Mn4SnSe8 (space group R-3m) | r²SCAN | energy of formation -0.7 eV per atom
Ge6AsTe6Br3 (space group R3m) | vdW-DF-cx | energy of formation 0.0 eV per atom
(Nb0.625Fe0.375)2O5 (space group C2/c), random solid solution | r²SCAN | energy of formation -2.1 eV per atom
FeTaTi2 (space group P4/mmm) | HSE (remark: doubtful: it includes the strain energy of another functional's geometry) | energy of formation 0.1 eV per atom
Rb2Ga2Se3 (space group C2/m) | r²SCAN+rVV10 | energy of formation -1.1 eV per atom
Mn6Ge (space group P21/m) | r²SCAN | energy of formation -0.1 eV per atom
ThAg2Na2S4 (space group C2/m) | r²SCAN+D4 (remark: doubtful: it includes the strain energy of another functional's geometry) | energy of formation -1.3 eV per atom
Pd2DyGe (space group Pnma) | r²SCAN | energy of formation -1.0 eV per atom
HfCoCuSi2 (space group I-4m2) | AM05 | energy of formation -0.6 eV per atom
Fe2Ca3N4 (space group Imm2) | r²SCAN | energy of formation -0.7 eV per atom
CuPtHf4 (space group P4/mmm) | GGA-PBEsol | energy of formation -0.4 eV per atom
TiCoNiAl (space group P4222) | optB86b-vdW (remark: doubtful: it includes the strain energy of another functional's geometry) | energy of formation -0.5 eV per atom
Cu6LaCa2 (space group P6/mmm) | r²SCAN | energy of formation -0.1 eV per atom
Pd4Y3 (space group R-3) | r²SCAN | energy of formation -0.9 eV per atom [experiment: formation enthalpy -650 kJ/mol (by direct-synthesis calorimetry)]
MnMo2V3 (space group Cmmm) | r²SCAN | energy of formation -0.1 eV per atom
Sc2GeS (space group R-3m) | HSE (remark: doubtful: it includes the strain energy of another functional's geometry) | energy of formation -1.5 eV per atom
Cu2BaCs2F7 (space group I4/mmm) | r²SCAN | energy of formation -2.7 eV per atom
VHSe2 (space group R3m) | r²SCAN+rVV10 | energy of formation -0.6 eV per atom
Al2Sc6C (space group Fm-3m) | r²SCAN | energy of formation -0.5 eV per atom
Sn4Ti9C6 (space group P-3m1) | r²SCAN | energy of formation -0.8 eV per atom
CoIr (space group Cm) | r²SCAN | energy of formation 0.0 eV per atom
Ag3Sb (space group I4/mmm) | r²SCAN+rVV10 | energy of formation 0.1 eV per atom [experiment: Ag3Sb (Pmm2): formation enthalpy 1.13 kJ/mol (powder, EMF of galvanic cells against temperature)]
ordered ScPd4ZnIn1.5Ga0.5 (space group Immm) | GGA-PBEsol | energy of formation -0.7 eV per atom
Cu2ZnSiS2Te2 (space group Fmm2) | SCAN (remark: doubtful: it includes the strain energy of another functional's geometry) | energy of formation -0.4 eV per atom
TiNi12Zn3 (space group P4/mmm) | r²SCAN | energy of formation -0.2 eV per atom
Tl2HfBr2I4 (space group C2/m) | LDA (remark: doubtful: it includes the strain energy of another functional's geometry) | energy of formation -1.2 eV per atom
Pt3TeSe5 (space group R3) | LDA (remark: doubtful: it includes the strain energy of another functional's geometry) | energy of formation -0.4 eV per atom
In6S7 (space group P21/m) | optB86b-vdW | energy of formation -0.6 eV per atom
Ga2ScLa (space group Fm-3m) | r²SCAN | energy of formation -0.6 eV per atom
AlPtY2 (space group Amm2) | r²SCAN | energy of formation -0.9 eV per atom
Y2GdAs3 (space group P-3m1) | r²SCAN | energy of formation -1.8 eV per atom
Au5Sr7 (space group C2/m) | r²SCAN | energy of formation -0.7 eV per atom